Simulation summary

trigonal Ca3Au14Bi (P3m1, #156) / r2SCAN / mean Bader charge (Ca): 1.49 e / mean Bader charge (Au): -0.33 e / mean Bader charge (Bi): 0.11 e
cubic ScAu2Sn (Fm-3m, #225) / r2SCAN / states at the Fermi level per eV per atom of its element (Sc 3d): 0.53 / states at the Fermi level per eV per atom of its element (Au 5d): 0.050 / states at the Fermi level per eV per atom of its element (Sn 5s): 0.12 / states at the Fermi level per eV per atom of its element (Sn 5p): 0.22
tetragonal Pd15InSn4 (P4/mmm, #123) / r2SCAN / resistivity times mean free path along worst axis: 27.1 ×10⁻¹⁶ Ω m²
tetragonal AgAlGeO4 (I-4, #82) / r2SCAN / highest mode slope: 3.0 cm-1/GPa / highest mode Gruneisen parameter: 0.27 / least Gruneisen parameter of modes from 50 cm-1: -0.59 / bulk modulus: 79 GPa
hexagonal Sc3MnAl3Ge2 (P-62m, #189) / r2SCAN / mean Bader charge (Sc): 1.49 e / mean Bader charge (Mn): -2.10 e / mean Bader charge (Al): 0.80 e / mean Bader charge (Ge): -2.39 e
cubic manganese aluminum (Pm-3m, #221), biaxially strained by +1.6% in the (001) plane / HSE06 / calculated band gap: 0.0 eV
C8H16F4O2Te (P-1) / r²SCAN+rVV10 / electron density of states mass: 7.9 m_e / effective density of conduction states at 300 K: 5.6e+20 per cm³ / distance to the next conduction band: 0.00 eV / hole mass: 3.6 m_e / hole density of states mass: 3.6 m_e / effective density of valence states at 300 K: 1.7e+20 per cm³
monoclinic manganese phosphorus trisulfide (C2/m, #12) / RPBE (remark: it relaxed far from the starting structure) / calculated least direct gap: 1.59 eV; vs lab value: optical gap = 2.94 eV (with localised transitions between d levels at lower energies, at 5 K)
hexagonal Ga2TeSe (P-6m2, #187), uniaxial ε_[11-20] = +2.4%, ε⊥ = 0 / HSE06+D3 / lowest optical phonon at the zone centre (negative if imaginary): 14.43 cm⁻¹
C18H14N2O2 (P-1) / r²SCAN+rVV10 / distance to the next valence band: 0.04 eV
CePdGa5 (P4/mmm) / r2SCAN / formation energy: -0.5 eV/atom
Ti2ZnN MAX phase / r²SCAN+SOC / density of states within about 0.4 eV of the Fermi level: 0.491 states/eV per atom
tetragonal LaPt3Sn (I4mm, #107) / r2SCAN / resistivity times mean free path along worst axis: 18.0 ×10⁻¹⁶ Ω m²
monoclinic nickel metavanadate (C2/c, #15) / r²SCAN+U / highest phonon frequency: 1035 cm-1 / highest longitudinal phonon frequency at gamma: 1034 cm-1 / mean phonon frequency: 402 cm-1 / Debye temperature of the mean phonon frequency: 772 K / widest phonon gap: 65 cm-1 / zero point energy: 74.8 meV/atom
Sc3MoN5 (P-1) / r2SCAN / calculated least direct gap: 1.31 eV
trigonal PdPtNi6 (P-3m1, #164), superlattice, 2/2 stacking / PET-OMat-S (machine-learned potential) / shear modulus (Hill average): 64.21 GPa / Young's modulus (Hill average): 173.8 GPa / Poisson's ratio (Hill average): 0.353 / longitudinal speed of sound in a polycrystal: 5.018 km/s / transverse speed of sound in a polycrystal: 2.390 km/s / elastic Debye temperature: 348.9 K
tetragonal HfRu5Al4 (P4/mmm, #123) / r2SCAN / interband ε2 (0.5 eV): 61 / interband ε2 (0.75 eV): 20 / interband ε2 (1 eV): 8.2 / interband ε2 (1.25 eV): 5.4 / interband ε2 (1.5 eV): 6.4 / interband ε2 (2 eV): 7.3
monoclinic WCoRu3 (Cm, #8) / PET-OMAD-S (machine-learned potential) / volume: 13 Å³/atom
huntite-type erbium iron borate (R32, #155) / r²SCAN+U shifted to the HSE06 gap (remark: 4f levels left out) / onset of direct absorption at 1 per μm: 3.91 eV / calculated onset above band gap: 0.11 eV / onset of direct absorption at 10 per μm: 4.12 eV / direct absorption at 589 nm: 0.00 per μm / efficiency of an ideal solar cell 0.5 μm thick by direct absorption: 0.1 %
orthorhombic MoNi3P2 (Pmc21, #26) / r2SCAN / mean Bader charge (Mo): 0.85 e / mean Bader charge (Ni): 0.14 e / mean Bader charge (P): -0.63 e
orthorhombic hafnium germanate (Pmn21, #31) / PBEsol / lowest optical phonon at the zone centre (negative if imaginary): 89.75 cm⁻¹ / mean electronic relative permittivity: 4.804 / long-wavelength refractive index (mean over directions): 2.192
tetragonal hafnium silicate (I41/amd, #141) / SevenNet-l3i5 (machine-learned potential) (remark: without LO-TO splitting) / highest zone-center phonon frequency: 966 cm-1; vs lab value: highest zone-centre phonon = 1018 cm⁻¹ (Raman spectroscopy)
orthorhombic TiGe (Pnma, #62) / r2SCAN / interband ε2 (0.5 eV): 72 / interband ε2 (0.75 eV): 50 / interband ε2 (1 eV): 37 / interband ε2 (1.25 eV): 32 / interband ε2 (1.5 eV): 23 / interband ε2 (2 eV): 18
hexagonal Sc5Sb3S (P63/mcm, #193) / PET-OMAD-S (machine-learned potential) / lowest optical phonon at the zone centre (negative if imaginary): 81.54 cm⁻¹
monoclinic Na3Er2TmTe6 (C2/m, #12) / r²SCAN+rVV10 / formation energy: -1.6 eV/atom
hexagonal Ti2PtPdGa2 (P-6m2, #187), under 12 GPa pressure / PBEsol / lattice constant a: 4.305 Å / lattice constant c: 5.210 Å / density: 10.66 g/cm³ / mean distance to the nearest neighbour: 2.524 Å / shortest distance from Ti to its first shell of neighbours: 2.600 Å / longest distance from Ti to its first shell of neighbours: 2.807 Å
tetragonal TiMoZn6 (P4/mmm, #123) / r2SCAN / absorption of a small sphere in water (400 to 700 nm): 14 μm²/μm³ / absorption of a small sphere in water (700 to 1350 nm): 6.8 μm²/μm³
tetragonal Ba2TiSnO6 (P4/mmm, #123), +1.8% [001]/[110] shear strain / rigid-ion Morse (force field) / energy relative to the unstrained cell: 1.515 meV/atom / shear stress: 2.010 GPa
SbAsSe3 (P21/c) / G0W0 from r²SCAN (with r²SCAN's spin-orbit coupling added) / calculated least direct gap by G0W0 with spin-orbit coupling: 1.97 eV / calculated excess of the least direct gap over the band gap by G0W0 with spin-orbit coupling: 0.05 eV
cubic ZrHfZn4 (F-43m, #216) / MACE-MPA-0 (machine-learned potential) / lowest optical phonon at the zone centre (negative if imaginary): 91.86 cm⁻¹
orthorhombic CuNiF4 (Cmmm, #65) / r²SCAN+U / energy above hull: 18 meV/atom / density: 4.93 g/cm³
TaWN (P4/nmm) / PBEsol / formation energy: -0.9 eV/atom